DFT results

Compound	Symmetry	System	Theory	Remark	Result	lab value
wurtzite SiGe	P63mc	+3.6% biaxial strain in the (0001) plane	rSCAN	-	volume 22.8 Å³ per atom	-
Ru5Rh2(100) surface	No. 12	8.8 Å film	DFT (PBEsol)	-	work function 4.87 eV	-
chalcopyrite TlAgSe2	-	-	HSE06 hybrid DFT	-	net moment 0.00 μB per atom	-
C15 TaV2	-	+3% biaxial strain in the (001) plane, other dimensions held	DFT (PBEsol)	-	mean distance to the nearest neighbour 2.667 Å; shortest distance from V to its first shell of neighbours 2.531 Å; longest distance from V to its first shell of neighbours 2.568 Å	-
Mo2SSeTe2	P3m1	Fe substituting for Mo (next to 3 S and 3 Te), 1 in 8	rev-vdW-DF2	-	substitution energy 1.83 eV	-
double perovskite YNMO	-	-	r2SCAN+U+rVV10	-	density 5.98 g/cm³; energy above competing phases -42 meV/atom	-
PtAu2Te6	P-31m	-	r2SCAN+rVV10	-	density 9.80 g/cm³; energy above competing phases 7 meV/atom; cohesive energy 3.38 eV/atom; states at Fermi level 0.39 per eV per atom	-
gallium-I	-	+0.5% uniaxial strain along [100]	DFT (PBEsol)	doubtful: the k-mesh, or the interpolation on it, may be too coarse	lattice constant a 4.550 Å; lattice constant b 7.573 Å; lattice constant c 4.442 Å	Ga (Cmce): a = 4.521, b = 7.662, c = 4.527 Å (293 K, on the paper's own axes)
Ru2OsIr3Be2	No. 123	-	r2SCAN meta-GGA	-	volume 12.3 Å³ per atom	-
TlCrO3	No. 62	-	r2SCAN+U	-	density 9.11 g/cm³; energy above competing phases 50 meV/atom	-
NbSiC2	P3m1	-	MACE-MPA-0 (machine-learned potential)	-	volume 12.6 Å³ per atom	-
GaBP2	No. 115	at 4.5 GPa	GW (G0W0 from PBE)	-	theoretical band gap 1.00 eV	-